First-principles data

When Na2Ni5O10 in No. 2 is calculated with r2SCAN+U, the volume per atom is 11 Å³ per atom.
We ran r2SCAN+rVV10 on Na2AgScI6 in No. 146 and found that its volume per atom is 36 Å³ per atom.
When η-carbide Mo6Ni6C is calculated with DFT (r2SCAN), the volume per atom is 12 Å³ per atom.
When BaLuO6Br in No. 149 is calculated with SevenNet-l3i5 (machine-learned potential), the volume per atom is 16 Å³ per atom.
We ran DFT (r2SCAN) on Pd13B2 in No. 2 and found that its volume per atom is 14 Å³ per atom.
When BaC in No. 12 is calculated with DFT (r2SCAN), the volume per atom is 35 Å³ per atom.
When VCuAl in No. 129 is calculated with DFT (r2SCAN), the volume per atom is 13 Å³ per atom.
Experimentally, Bi3(TeO6)(BO3) (P63) has a volume of 13.97 Å³/atom (293 K, diffraction). We ran DFT (r2SCAN) on Bi3(TeO6)(BO3) in No. 173 and found that its volume per atom is 14 Å³ per atom.